A15 Mo3Ge (Pm-3n) by DFT-r2SCAN → volume at 300 K 15.12 Å³/atom, density at 300 K 9.90 g/cm³, static bulk modulus 252 GPa, bulk modulus at 0 K 249 GPa, bulk modulus at 300 K 246 GPa, heat capacity at constant pressure at 300 K 94.8 J/(mol K); vs measured: density = 9.7 g/cm³ (cubic)
orthorhombic-I hafnium oxide (HfO2) (Pbca, no. 61) by DFT-r2SCAN → volume at 300 K 11.14 Å³/atom, density at 300 K 10.46 g/cm³, static bulk modulus 240 GPa, bulk modulus at 0 K 236 GPa, bulk modulus at 300 K 234 GPa, heat capacity at constant pressure at 300 K 57.3 J/(mol K); vs measured: volume = 11.04 Å³/atom (diffraction), bulk modulus = 220 GPa (at room temperature, by x-ray diffraction under pressure); HfO2 (phase not stated): density = 10.2 g/cm³, heat capacity = 60.25 J/(mol K) (298.15 K)
Ti-Sn compound Ti3Sn (Cmcm, no. 63) by DFT-r2SCAN → volume at 300 K 18.24 Å³/atom, density at 300 K 5.97 g/cm³, static bulk modulus 110 GPa, bulk modulus at 0 K 108 GPa, bulk modulus at 300 K 105 GPa, heat capacity at constant pressure at 300 K 96.8 J/(mol K); vs measured: Ti3Sn (P63/mmc): density = 6 g/cm³
A15 IrV3 by DFT-r2SCAN → volume at 300 K 13.54 Å³/atom, density at 300 K 10.58 g/cm³, static bulk modulus 256 GPa, bulk modulus at 0 K 253 GPa, bulk modulus at 300 K 250 GPa, heat capacity at constant pressure at 300 K 93.2 J/(mol K); vs measured: volume = 13.70 Å³/atom (diffraction)
Ta-W compound TaW3 (Immm, no. 71) by DFT-r2SCAN → volume at 300 K 16.40 Å³/atom, density at 300 K 18.54 g/cm³, static bulk modulus 289 GPa, bulk modulus at 0 K 287 GPa, bulk modulus at 300 K 285 GPa, heat capacity at constant pressure at 300 K 96.4 J/(mol K)
Y2(CN2)3 (yttrium carbodiimide) (C2/m, no. 12) by DFT-r2SCAN → volume at 300 K 12.90 Å³/atom, density at 300 K 3.49 g/cm³, static bulk modulus 96 GPa, bulk modulus at 0 K 94 GPa, bulk modulus at 300 K 92 GPa, heat capacity at constant pressure at 300 K 180 J/(mol K)
VP4 (C2/c) by DFT-r2SCAN → volume at 300 K 16.74 Å³/atom, density at 300 K 3.47 g/cm³, static bulk modulus 78 GPa, bulk modulus at 0 K 76 GPa, bulk modulus at 300 K 76 GPa, heat capacity at constant pressure at 300 K 104.0 J/(mol K)
magnesium vanadium oxide (Mg2VO4) (I41/amd, no. 141) by r2SCAN+U → volume at 300 K 10.44 Å³/atom, density at 300 K 3.72 g/cm³, static bulk modulus 169 GPa, bulk modulus at 0 K 164 GPa, bulk modulus at 300 K 162 GPa, heat capacity at constant pressure at 300 K 129.5 J/(mol K); vs measured: Mg2VO4 (spinel, Fd-3m): density = 3.66 g/cm³ (X-ray density)